Computed values

V13O16 (space group I-43m, No. 217) was studied in r²SCAN, where its largest site-resolved magnetic moment equals 1.81 μB, its magnetic polarization J equals 0.00 T, its Fermi-level spin polarization magnitude equals 0.00 % and its energy advantage of parallel spin alignment over the best alternative arrangement equals -222.2 meV per magnetic atom.

In the lab, CuSe2O5 (C2/c) shows an ordered moment of 0.52 μB (for Cu, at 6 K, by neutron diffraction, on a single crystal). Within r2SCAN+U+rVV10, CuSe2O5 (space group C2/c, No. 15) is found to have a largest site-resolved magnetic moment of 0.69 μB, a magnetic polarization J of 0.00 T and an energy advantage of parallel spin alignment over the best alternative arrangement of -17 meV per magnetic atom.